Computed values

yavapaiite-type BaMo(PO₄)₂ was studied in HSE06, where its magnitude of the largest Mo magnetic moment within atomic spheres equals 1.08 μB. Experiment gives it an ordered moment of 1.42 μB (monoclinic yavapaiite-type, for Mo, 1.5 K, neutron powder diffraction).
orthorhombic Sr₄N₂S (Cmcm) was studied in r2SCAN, where its mean phonon frequency ⟨ω⟩ for Sr atoms equals 125 cm-1, its mean phonon frequency ⟨ω⟩ for N atoms equals 299 cm-1 and its mean phonon frequency ⟨ω⟩ for S atoms equals 188 cm-1.
Within HSE06 + SOC, holes in Mg2CdO3 (P-3m1) is found to have a S (900 K, doping 1e+18 cm⁻³) of 892 μV K⁻¹, a S (900 K, doping 1e+19 cm⁻³) of 694 μV K⁻¹, a S (900 K, doping 1e+20 cm⁻³) of 496 μV K⁻¹ and a S (900 K, doping 1e+21 cm⁻³) of 298 μV K⁻¹.
U4PdGa12 (Im-3m) was studied in r2SCAN, where its C11 equals 176 GPa, its C12 equals 55.4 GPa and its C44 equals 75.0 GPa.
orthorhombic La₃Ir₃Si₂ (Pnma) was studied in r2SCAN, where its NN Ir–Si separation equals 2.40 Å and its NN La–Ir separation equals 2.82 Å.
orthorhombic RbNpTaO₆ (Imma) was studied in r2SCAN+U, where its abs(m_spin) on Np (SOC) equals 0.97 μB.
R-3m GeSb2Te4(0001) on Fdd2 Sr3P4(010) was studied in r2SCAN+rVV10, where its work of interfacial separation equals 0.47 J/m^2, its shortest interatomic distance across the interface equals 2.85 Å and its interface dipole equals 1.11 eV.
Within HSE06, Li2ScBiTe4 (P2/m) is found to have a volume of 27.8 Å³ per atom.
Within PET-OMAD-S+D3(BJ) (machine-learned potential), an I_Se center in tetradymite-type Bi₂Se₂Te (1/14 substitution) is found to have a substitution energy of -0.30 eV.
Within r2SCAN, triclinic FeNi₃Rh (P1) is found to have an electron occupation of the 3d subshell per iron atom of 6.6, a mean energy of the filled iron 3d states measured from the Fermi level of -3.45 eV, an electron occupation of the 3d subshell per nickel atom of 8.8, a mean energy of the filled nickel 3d states measured from the Fermi level of -2.26 eV, an electron occupation of the 4d subshell per rhodium atom of 8.4 and a mean energy of the filled rhodium 4d states measured from the Fermi level of -3.07 eV.
Within r2SCAN, monoclinic CaEu₂TaO₆ (P2₁/c) is found to have a theoretical band-gap energy of 0.00 eV.
Pnnm PtO2(110) on P42/mnm MgF2(110) was studied in r2SCAN+rVV10 with HSE06 band edges, where its valence-band edge of PtO₂ above that of MgF₂ equals 3.38 eV and its conduction-band edge of PtO₂ above that of MgF₂ equals -4.14 eV.
Within r2SCAN, tetragonal LiAgCl₂ (P4̄m2) is found to have a convex hull distance ΔE_hull of 29 meV/atom, a cohesive energy of the solid of 3.09 eV/atom and a mass density of 3.30 g cm⁻³.
Within PBEsol, a (100)-oriented orthorhombic Pd₄BiAs₃ surface (Imm2) (9.7 Å slab) is found to have a surface energy γ of 0.84 J/m^2.
Within r2SCAN, Hf5Fe4Ni (P4/mmm) is found to have a ρλ along the worst axis of 28.8 ×10⁻¹⁶ Ω m².
cubic PdGaSi (F4̄3m) was studied in r2SCAN, where its ε″ (interband, 0.5 eV) equals 24, its ε″ (interband, 0.75 eV) equals 17, its ε″ (interband, 1 eV) equals 14, its ε″ (interband, 1.25 eV) equals 12, its ε″ (interband, 1.5 eV) equals 11 and its ε″ (interband, 2 eV) equals 12.
monoclinic Sr₂Mg(BO₃)₂ (C2/m) (300 K) was studied in r2SCAN, where its a-axis lattice thermal conductivity equals 4.8 W/(m·K), its lattice thermal conductivity along [010] equals 4.9 W/(m·K) and its lattice thermal conductivity along the c axis equals 3.7 W/(m·K).
A P_S center in hexagonal HfS₂ (P6₃/mmc) was studied in r2SCAN+rVV10 with HSE06 band edges, where its transition level ε(0/-) measured from the VBM equals 0.75 eV and its transition level ε(0/-) measured down from the CBM equals 1.13 eV.
InAs(001) contacted by V₃Si was studied in r2SCAN with HSE06 band edges (remark: this method failed a lab check: a barrier's change between two contacts on one III–V crystal; this method failed a lab check: a barrier's change between two nitrides or other such compounds on Si or Ge), where its electron injection barrier equals -0.261 eV and its hole injection barrier equals 0.510 eV.
Within r2SCAN+rVV10, a-Se₀.₄Ge₀.₃₉Te₀.₂₁ (remark: a learned potential made the glass) is found to have a specific heat capacity in the harmonic approximation at 100 K of 0.205 J g⁻¹ K⁻¹, a specific heat capacity in the harmonic approximation at 150 K of 0.242 J g⁻¹ K⁻¹, a specific heat capacity in the harmonic approximation at 200 K of 0.259 J g⁻¹ K⁻¹, a specific heat capacity in the harmonic approximation at 250 K of 0.269 J g⁻¹ K⁻¹, a specific heat capacity in the harmonic approximation at 300 K of 0.274 J g⁻¹ K⁻¹ and a specific heat capacity in the harmonic approximation at 400 K of 0.280 J g⁻¹ K⁻¹.
RuNi2Ge3 (P4/mmm) was studied in r2SCAN, where its ΔE_f equals -0.03 eV/atom.
Within r2SCAN with HSE06 band edges, a V_Zn center in orthorhombic Cu₂ZnSiSe₄ (at the defect's most favorable μ limit) (remark: further charges may be stable) is found to have an E_form at the VBM (q = -2) of 2.05 eV.
monoclinic C₁₆H₂₀S₂Si₂ (P2₁/c) was studied in r2SCAN+rVV10, where its electron mass parallel to the c-axis equals 2.0 m₀ and its electron effective mass m_e* along the b direction equals 2.7 m₀.
Within r2SCAN+rVV10 with HSE06 band edges, As on S's site in ScAsS3 (Pnma) (site 4c at 0.3 0.25 0.21) is found to have a transition level ε(+/0) measured from the VBM of 0.68 eV, a transition level ε(+/0) measured down from the CBM of 0.91 eV, a transition level ε(0/-) measured from the VBM of 1.04 eV and a transition level ε(0/-) measured down from the CBM of 0.55 eV.
N on O's site next to Sr on La's site in hexagonal La2O3 (P-3m1) was studied in HSE06 (remark: N_O–Sr_La(+6) may not be converged; the host may rearrange around N_O(+7); N_O(+7) may not be converged), where its association energy for N_O••••••• + Sr_La′ → (N_O-Sr_La)•••••• (positive = bound) equals 1.04 eV.
orthorhombic LiFePO₄ (Cmcm) (600 K) was studied in r2SCAN+U, where its a-axis lattice thermal conductivity of a single 100 nm grain equals 3.0 W/(m·K), its b-axis lattice thermal conductivity of a single 100 nm grain equals 3.0 W/(m·K) and its intragrain lattice thermal conductivity along c for a grain size of 100 nm equals 3.1 W/(m·K).
monoclinic Ba₂VF₆ (P2₁/c) was studied in HSE06, where its theoretical band-gap energy equals 3.89 eV.
Within r2SCAN, CaLaMg2In2 (P-3m1) is found to have a compression modulus of 40 GPa.
tetragonal Y₂ScIn (P4/mmm) was studied in r2SCAN, where its theoretical band-gap energy equals 0.00 eV.
Within HSE06, tetragonal CsBe₄As₃ (P4/mmm) (-3% strain applied along the [001] axis) is found to have a CBM effective mass of 0.33 m₀.
Within r2SCAN, orthorhombic Pd₅AuSn₄ (Immm) is found to have a L* value of 82, an a* coordinate in CIELAB color space of 0.00, a b* value of 8 and a CIE 1976 a,b chroma of 8.
Ca2(SO4)2·H2O (P31) was studied in r2SCAN, where its CBM effective mass equals 0.64 m₀.